{"formula": "wurtzite gallium mononitride", "sg": "P63mc, hexagonal", "xc": "PBEsol", "volume per atom [Å3/atom]": 11, "experiment": "volume = 11.52 Å³/atom (diffraction)"}